First-principles data

Sr₂NpPuO₆ (P2₁/c) by r²SCAN → E_f -3.39 eV/atom
WRe₄OsC₃ (Cmc2₁) by r²SCAN → modulus of elasticity in shear 267 GPa, elastic modulus 659 GPa
CaMnO₃ (calcium manganese oxide) (Pnma), (121) surface by r²SCAN → γ_surf 1.33 J/m^2
Pb₂ZrO₆ (P3̄m1) by PBEsol → density ρ 9.196 g/cm3, average distance from each atom to its closest neighbor 2.233 Å, cell parameter a 3.588 Å, lattice constant c 9.742 Å, average Pb-site bond length (8 nearest neighbors) 2.309 Å
Ca2MgPd13Si2 (P4/mmm), (100) surface by r²SCAN → γ_surf 1.50 J/m^2
CoFeO(PO₄) (Pnma) by r2SCAN+U → volume 11.0 A^3/atom [measured: volume = 10.90 Å³/atom (diffraction)]
InGa4AsSb4 (Cm), neutral As interstitial, 30-atom cell by GAM → computed largest gap near EF 0.266 eV, computed electronic gap between occupied and empty levels 0.000 eV
RuBe₈Ge₇P₁₆ (P4̄), (112) surface by r²SCAN (remark: may be polar) → γ_surf 1.19 J/m^2